DFT results

Crystal	Space group	System	Functional	Remark	Result	measured
beta-gallia	C2/m, #12	N at the O position adjacent to Si at the Ga position	HSE06 hybrid DFT	N_O–Si_Ga(+5) is lower with its parts further apart; N_O–Si_Ga(+5) has rearranged away from the named sites; the host may rearrange around N_O–Si_Ga(+5); N_O–Si_Ga(+5) may not be converged	net spin moment at charge +5 1 Bohr magnetons	-
In2BaSe4	Fddd, #70	Ba monovacancy, site 8b at 0.12 0.12 0.62	r2SCAN+rVV10 with HSE06 band edges	-	emission bandwidth at 300 K for electron capture by a center of charge -1 0.34 eV	-
SnCrLaSrO6	Pc, #7	-	r2SCAN+U	-	formation energy -2.85 eV/atom	-
Mg5Rh3	Cmmm	-	r2SCAN meta-GGA	-	n(Rh 4d) per atom summed over filled states 9.0; band center ε_4d − E_F of occupied Rh states -2.12 eV	-
WCu3Te4	P-43m, #215	-	HSE06 hybrid DFT	-	calculated bandgap E_g for a single spin orientation 1.52 eV	-
monoclinic germanium monophosphide	-	at 600 K	r2SCAN+rVV10	-	cutoff frequency for 50% of the phonon heat transport 71 cm-1; cutoff frequency for 90% of the phonon heat transport 140 cm-1	-
V2IrS4	C2/m, #12	-	r2SCAN+SOC	-	magnetocrystalline anisotropy energy per unit volume 1.39 MJ/m³; magnetocrystalline anisotropy (MCA) 0.49 meV per magnetic atom	-
GaIn2BiS6	P2_1/m, #11	In monovacancy, site 2e at 0.24 0.25 0.78, in the growth that favours it most	r2SCAN+rVV10 with HSE06 band edges	-	formation energy with the Fermi level at midgap 1.85 eV	-
Tb3Fe5O12	Ia-3d	-	r2SCAN+U	-	density-of-states mass of conduction electrons 0.68 m0; effective density of states at the conduction band edge at 300 K 1.4e+19 per cm³; gap to the next-higher conduction band in the same spin channel 0.60 eV; separation between the spin-up and spin-down conduction band minima 0.64 eV; effective mass of holes 1.7 m0; density of states effective mass of holes 2.0 m0	-
CuRhMg	Imma, #74	-	r2SCAN meta-GGA	-	zz component of the Cu electric-field-gradient tensor in its principal axis system -4.70 ×10²¹ V/m²; EFG asymmetry parameter η at the Cu site 0.12; magnitude of C_Q(Cu) 25.0 MHz; max. NQR freq. (Cu) 12.5 MHz	-
TcCsF6	Fm-3m, #225	-	rSCAN	-	average DOS within approximately ±0.2 eV of the Fermi level 2.088 states/eV per atom	-
La4YN4	C2/m	-	r2SCAN meta-GGA	-	zz component of the Y electric-field-gradient tensor in its principal axis system 1.68 ×10²¹ V/m²; EFG asymmetry parameter η at the Y site 0.56	-
AlZnAsS	R3m, #160	-	r2SCAN meta-GGA	-	lowest optical-branch frequency at the BZ center (negative for an imaginary mode) 74.43 cm-1; mean clamped-ion dielectric constant 6.755; directionally averaged long-wavelength refractive index 2.599	-
Co2TbAs2	I4/mmm, #139	-	r2SCAN meta-GGA	4f moments left out; the magnetic order is undecided	magnetic moment 0.35 μB per atom	-
Zn3Pt12W	P4/mmm, #123	-	r2SCAN meta-GGA	-	CIE L* 84; colour parameter a* 2; CIE 1976 b* coordinate 3; C* 3	-
RuPdO4	P2_1/c, #14	-	r2SCAN meta-GGA	-	zz component of the Ru electric-field-gradient tensor in its principal axis system 12.2 ×10²¹ V/m²; EFG asymmetry parameter η at the Ru site 0.78; magnitude of C_Q(Ru) 136 MHz; max. NQR freq. (Ru) 37.2 MHz	-
Sr3CaAl8	R3m	-	r2SCAN meta-GGA	-	imaginary part of the interband dielectric function at 0.5 eV 79; imaginary part of the interband dielectric function at 0.75 eV 39; imaginary part of the interband dielectric function at 1 eV 28; imaginary part of the interband dielectric function at 1.25 eV 17; imaginary part of the interband dielectric function at 1.5 eV 25; imaginary part of the interband dielectric function at 2 eV 15	-
BaCu9Ge4	I4/mcm	-	r2SCAN meta-GGA	-	n(Ba 5p) per atom summed over filled states 6.0; band center ε_5p − E_F of occupied Ba states -13.28 eV; n(Cu 3d) per atom summed over filled states 9.7; band center ε_3d − E_F of occupied Cu states -3.39 eV; n(Ge 4s) per atom summed over filled states 1.6; band center ε_4s − E_F of occupied Ge states -9.07 eV	-
Mg2ZnCd2O5	Imm2	-	r2SCAN meta-GGA	-	calculated VBM–CBM gap 1.14 eV	-
Ga2BaSe2S2	Cccm, #66	-	r2SCAN+rVV10	-	formation energy relative to the convex hull 11 meV atom⁻¹; cohesive energy E_c 4.17 eV/atom; mass density 4.37 g/cm^3	-
Al2SbAs	P-4m2, #115	-	ensemble Monte Carlo (on r2SCAN's valleys corrected by HSE06)	-	drop in electron drift velocity from its peak to its value at twice the peak field 13 %; peak electron drift velocity 1.56 10⁷ cm/s; field E at which electron v_d reaches 90% of v_max 14 kV/cm; MC-simulated electron mobility μ_n along the applied field 2100 cm² V⁻¹ s⁻¹; average electron energy at 100 kV/cm 0.536 eV; average electron velocity over the first 50 nm at 100 kV/cm 2.48 10⁷ cm/s	-
Mn5As4	Cmc2_1, #36	-	r2SCAN meta-GGA	-	magnetic moment 0.41 μB per atom	-
AuNi4Dy	F-43m, #216	-	r2SCAN meta-GGA	4f levels left out	DOS at the Fermi level (SOC included) 0.86 per eV per atom	-
Ni21Zn2B20	I4/mmm	-	r2SCAN meta-GGA	-	average volume per atom 8.4 Å³/atom	volume 8.63 Å³/atom (293 K, diffraction)